DFT results

Within r2SCAN, Pd₅Pt₄Al₄ [I4/m, tetragonal] is found to have a formation energy relative to the convex hull of 41 meV/atom, a cohesive energy of the solid of 5.22 eV per atom, a DOS at the Fermi level of 0.35 per eV per atom, a γ_bare of 10.8 mJ/(mol K²), a density of 12.52 g/cc and a ΔHf (incl. SOC) of -0.772 eV per atom. Within r2SCAN, Ba2Pd2Al [C2/c] is found to have a formation energy relative to the convex hull of 29 meV/atom, a cohesive energy of the solid of 3.79 eV per atom, a DOS at the Fermi level of 0.28 per eV per atom, a γ_bare of 3.25 mJ/(mol K²) and a density of 6.28 g/cc. Within r2SCAN, Zr₆NiAl₂ [P-62m, hexagonal] is found to have a formation energy relative to the convex hull of 6 meV/atom, a cohesive energy of the solid of 5.48 eV per atom, a DOS at the Fermi level of 1.10 per eV per atom, a γ_bare of 23.22 mJ/(mol K²) and a density of 6.00 g/cc. Within r2SCAN, CeTc₄P₂ [Cmmm, orthorhombic] is found to have a formation energy relative to the convex hull of 0.0 meV/atom, a cohesive energy of the solid of 5.91 eV per atom, a DOS at the Fermi level of 0.78 per eV per atom, a γ_bare of 12.88 mJ/(mol K²) and a density of 8.87 g/cc. HfPd₃In₂ [Cmmm, orthorhombic] was studied in r2SCAN, where its formation energy relative to the convex hull equals 32 meV/atom, its cohesive energy of the solid equals 4.57 eV per atom, its DOS at the Fermi level equals 0.30 per eV per atom, its γ_bare equals 4.26 mJ/(mol K²), its density equals 11.32 g/cc and its ΔHf (incl. SOC) equals -0.660 eV per atom. Within r2SCAN, ZrV2Mn3 [P4/mmm] is found to have a formation energy relative to the convex hull of 27 meV/atom, a cohesive energy of the solid of 4.29 eV per atom, a DOS at the Fermi level of 0.58 per eV per atom, a γ_bare of 8.16 mJ/(mol K²) and a density of 6.46 g/cc. Within r2SCAN, Ti₄AuSiN₂ [P-6m2, hexagonal] is found to have a formation energy relative to the convex hull of 67 meV/atom, a cohesive energy of the solid of 5.82 eV per atom, a DOS at the Fermi level of 0.39 per eV per atom, a γ_bare of 7.44 mJ/(mol K²), a density of 7.21 g/cc and a ΔHf (incl. SOC) of -1.274 eV per atom. Within r2SCAN, ScNi₆Al₆ [Immm, orthorhombic] is found to have a formation energy relative to the convex hull of 61 meV/atom, a cohesive energy of the solid of 4.72 eV per atom, a DOS at the Fermi level of 0.54 per eV per atom, a γ_bare of 16.4 mJ/(mol K²) and a density of 5.51 g/cc. LaMg₄Pt [Pmma, orthorhombic] was studied in r2SCAN, where its formation energy relative to the convex hull equals 20 meV/atom, its cohesive energy of the solid equals 3.24 eV per atom, its DOS at the Fermi level equals 0.69 per eV per atom, its γ_bare equals 9.78 mJ/(mol K²), its density equals 5.05 g/cc and its ΔHf (incl. SOC) equals -0.483 eV per atom. Within r2SCAN, Mg₂Co₁₂As₇ [P-6, hexagonal] is found to have a formation energy relative to the convex hull of 82 meV/atom, a cohesive energy of the solid of 3.98 eV per atom, a DOS at the Fermi level of 0.24 per eV per atom, a γ_bare of 11.8 mJ/(mol K²) and a density of 7.91 g/cc. Mg₅Ga₅Al₂ [C2/m, monoclinic] was studied in r2SCAN, where its formation energy relative to the convex hull equals 73 meV/atom, its cohesive energy of the solid equals 2.57 eV per atom, its DOS at the Fermi level equals 0.32 per eV per atom, its γ_bare equals 9.1 mJ/(mol K²) and its density equals 3.85 g/cc. Within r2SCAN, RhAgZn₄ [C2/m, monoclinic] is found to have a formation energy relative to the convex hull of 82 meV/atom, a cohesive energy of the solid of 2.56 eV per atom, a DOS at the Fermi level of 0.29 per eV per atom, a γ_bare of 4.02 mJ/(mol K²) and a density of 9.17 g/cc. Within r2SCAN, beta-TaRu is found to have a formation energy relative to the convex hull of 98 meV/atom, a cohesive energy of the solid of 7.46 eV per atom, a DOS at the Fermi level of 0.99 per eV per atom, a γ_bare of 4.68 mJ/(mol K²), a density of 14.84 g/cc and a ΔHf (incl. SOC) of -0.342 eV per atom. As measured, TaRu (L1_0, P4/mmm) has a density of 14.83 g/cm³. TmAl [Pbcm] was studied in r2SCAN, where its formation energy relative to the convex hull equals 0.0 meV/atom, its DOS at the Fermi level equals 0.63 per eV per atom, its γ_bare equals 2.98 mJ/(mol K²) and its density equals 7.28 g/cc. When TmAl (phase not stated) is measured, the density is 7.215 g/cm³ (X-ray density). Within r2SCAN, Pt₆AgIn₈ [R-3, rhombohedral] is found to have a formation energy relative to the convex hull of 26 meV/atom, a cohesive energy of the solid of 4.29 eV per atom, a DOS at the Fermi level of 0.30 per eV per atom, a γ_bare of 10.5 mJ/(mol K²), a density of 12.17 g/cc and a ΔHf (incl. SOC) of -0.520 eV per atom. Y₂Si [P-62m, hexagonal] was studied in r2SCAN, where its formation energy relative to the convex hull equals 35 meV/atom, its cohesive energy of the solid equals 4.97 eV per atom, its DOS at the Fermi level equals 0.35 per eV per atom, its γ_bare equals 2.49 mJ/(mol K²) and its density equals 4.48 g/cc. Within r2SCAN, La₂Pd₃Si₅ [Ibam, orthorhombic] is found to have a formation energy relative to the convex hull of 0.0 meV/atom, a cohesive energy of the solid of 5.22 eV per atom, a DOS at the Fermi level of 0.26 per eV per atom, a γ_bare of 6.1 mJ/(mol K²) and a density of 6.77 g/cc. La₃Ni₂B₂N₃ [I4/mmm, tetragonal] was studied in r2SCAN, where its formation energy relative to the convex hull equals 14 meV/atom, its cohesive energy of the solid equals 5.93 eV per atom, its DOS at the Fermi level equals 0.35 per eV per atom, its γ_bare equals 8.2 mJ/(mol K²) and its density equals 7.06 g/cc. Measurements on it find a Sommerfeld coefficient of 26 mJ/(mol K²) (roughly, with some nitrogen vacancies, from the low-temperature heat capacity, on a polycrystal) and a density of 6.942 g/cm³ (tetragonal, calculated from X-ray cell). PtAg₅ [Cmmm, orthorhombic] was studied in r2SCAN, where its formation energy relative to the convex hull equals 14 meV/atom, its cohesive energy of the solid equals 3.36 eV per atom, its DOS at the Fermi level equals 0.24 per eV per atom, its γ_bare equals 3.42 mJ/(mol K²), its density equals 12.07 g/cc and its ΔHf (incl. SOC) equals -0.006 eV per atom. SrLaPd₂ [Amm2, orthorhombic] was studied in r2SCAN, where its formation energy relative to the convex hull equals 28 meV/atom, its cohesive energy of the solid equals 4.20 eV per atom, its DOS at the Fermi level equals 0.61 per eV per atom, its γ_bare equals 5.72 mJ/(mol K²) and its density equals 6.91 g/cc. BaPt₃AuGa [P-6m2, hexagonal] was studied in r2SCAN, where its formation energy relative to the convex hull equals 26 meV/atom, its cohesive energy of the solid equals 4.94 eV per atom, its DOS at the Fermi level equals 0.31 per eV per atom, its γ_bare equals 4.44 mJ/(mol K²), its density equals 13.73 g/cc and its ΔHf (incl. SOC) equals -0.695 eV per atom. europium dicarbide (EuC2) [C2/c, monoclinic] was studied in r2SCAN, where its formation energy relative to the convex hull equals 44 meV/atom, its cohesive energy of the solid equals 5.99 eV per atom, its DOS at the Fermi level equals 0.63 per eV per atom, its γ_bare equals 4.44 mJ/(mol K²) and its density equals 5.76 g/cc. BaMnZnP [P4/nmm, tetragonal] was studied in r2SCAN+rVV10, where its formation energy relative to the convex hull equals 129 meV/atom, its cohesive energy of the solid equals 3.38 eV per atom, its DOS at the Fermi level equals 0.44 per eV per atom, its γ_bare equals 4.12 mJ/(mol K²) and its density equals 5.03 g/cc. Nb₈V₂W [C2/m, monoclinic] was studied in r2SCAN, where its formation energy relative to the convex hull equals 53 meV/atom, its cohesive energy of the solid equals 6.23 eV per atom, its DOS at the Fermi level equals 1.06 per eV per atom, its γ_bare equals 27.4 mJ/(mol K²), its density equals 9.06 g/cc and its ΔHf (incl. SOC) equals 0.021 eV per atom. Zr₄In₂CN [P-3m1, trigonal] was studied in r2SCAN, where its formation energy relative to the convex hull equals 0.0 meV/atom, its cohesive energy of the solid equals 6.02 eV per atom, its DOS at the Fermi level equals 0.34 per eV per atom, its γ_bare equals 6.48 mJ/(mol K²) and its density equals 7.17 g/cc. FeNi₃ [Cmmm, orthorhombic] was studied in r2SCAN, where its formation energy relative to the convex hull equals 70 meV/atom, its cohesive energy of the solid equals 4.72 eV per atom, its DOS at the Fermi level equals 0.79 per eV per atom, its γ_bare equals 7.44 mJ/(mol K²) and its density equals 8.86 g/cc. Within r2SCAN, HfFe₄Ge₂ [P4₂/mnm, tetragonal] is found to have a formation energy relative to the convex hull of 97 meV/atom, a cohesive energy of the solid of 4.87 eV per atom, a DOS at the Fermi level of 0.62 per eV per atom, a γ_bare of 10.22 mJ/(mol K²), a density of 9.30 g/cc and a ΔHf (incl. SOC) of -0.184 eV per atom. RhCu₃Al₆ [Pnnm, orthorhombic] was studied in r2SCAN, where its formation energy relative to the convex hull equals 83 meV/atom, its cohesive energy of the solid equals 4.23 eV per atom, its DOS at the Fermi level equals 0.22 per eV per atom, its γ_bare equals 5.2 mJ/(mol K²) and its density equals 5.15 g/cc. Within r2SCAN, VMoSi [P-62m, hexagonal] is found to have a formation energy relative to the convex hull of 97 meV/atom, a cohesive energy of the solid of 5.42 eV per atom, a DOS at the Fermi level of 0.31 per eV per atom, a γ_bare of 2.16 mJ/(mol K²) and a density of 7.08 g/cc. Within r2SCAN, LaPd₄Ga₂ [P4₂/mnm, tetragonal] is found to have a formation energy relative to the convex hull of 51 meV/atom, a cohesive energy of the solid of 4.49 eV per atom, a DOS at the Fermi level of 0.40 per eV per atom, a γ_bare of 6.65 mJ/(mol K²) and a density of 9.42 g/cc. Within r2SCAN, BaPd₃Ge₂ [P6/mmm, hexagonal] is found to have a formation energy relative to the convex hull of 74 meV/atom, a cohesive energy of the solid of 4.30 eV per atom, a DOS at the Fermi level of 0.67 per eV per atom, a γ_bare of 9.54 mJ/(mol K²) and a density of 8.40 g/cc. ZrNbMoIr [F-43m] was studied in r2SCAN, where its formation energy relative to the convex hull equals 62 meV/atom, its cohesive energy of the solid equals 6.71 eV per atom, its DOS at the Fermi level equals 0.32 per eV per atom, its γ_bare equals 3.04 mJ/(mol K²), its density equals 11.49 g/cc and its ΔHf (incl. SOC) equals -0.494 eV per atom.